orpiment (As2S3) by r2SCAN+rVV10 => theoretical E_gap 2.08 eV; vs experiment: band gap = 2.7 eV (monoclinic alpha (orpiment), optical absorption)
L10 NiPt (P4/mmm), dilute Ba impurity by r2SCAN (remark: it replaces Ni; with a chemical potential of -0.16 eV for the replaced atom) => enthalpy of dissolution of the solute from its elemental form 3.01 eV
Fe5GaGe2 (I4/mmm) by PBEsol => bulk modulus B0 230 GPa
Nb2Ir2GaSb (I-42d), Ir vacancy, in the growth that favours it most by r2SCAN with HSE06 band edges => defect formation energy at mid-gap 2.52 eV
Y2Pt(011) surface (Pnma) by r2SCAN => surface energy σ 1.19 J m-2
Ba7Fe(BO3)6 (R-3) by r2SCAN+U => rms thermal displacement of Ba atoms parallel to c at 298 K 0.101 Å, rms displacement of Ba perpendicular to c at 298 K 0.104 Å, rms thermal displacement of Fe atoms parallel to c at 298 K 0.080 Å, rms displacement of Fe perpendicular to c at 298 K 0.084 Å, rms thermal displacement of B atoms parallel to c at 298 K 0.088 Å, rms displacement of B perpendicular to c at 298 K 0.094 Å
Ge6Sn3SiC6 (Pm) by r2SCAN => average nearest-neighbor distance around Si (CN = 3) 1.955 Å, average nearest-neighbor distance around Sn (CN = 3) 2.213 Å
TiIrPd (Cmcm) by r2SCAN => elastic stiffness constant C44 115 GPa, elastic stiffness constant C55 126 GPa, elastic stiffness constant C66 74.3 GPa
SrPd3O6 (Cmmm) by r2SCAN => G-modulus 63.6 GPa, Young's modulus of elasticity 170 GPa, negative ratio of transverse to axial strain 0.34, density ρ 6.89 g/cm^3, modulus of hydrostatic compression 173 GPa, A^U 0.86
NiPdF2 (R-3m) by r2SCAN+U+rVV10 => reflectance (λ = 450 nm) 33 %, reflectance (λ = 550 nm) 42 %, reflectance (λ = 633 nm) 47 %, reflectance (λ = 650 nm) 48 %
ZnTi2(PO4)3 (R-3c) by r2SCAN+U => magnetic moment at the Ti site 0.38 Bohr magnetons
Hg2AgAlTe4 (I-42m) by PBEsol => enthalpy of formation -0.22 eV per atom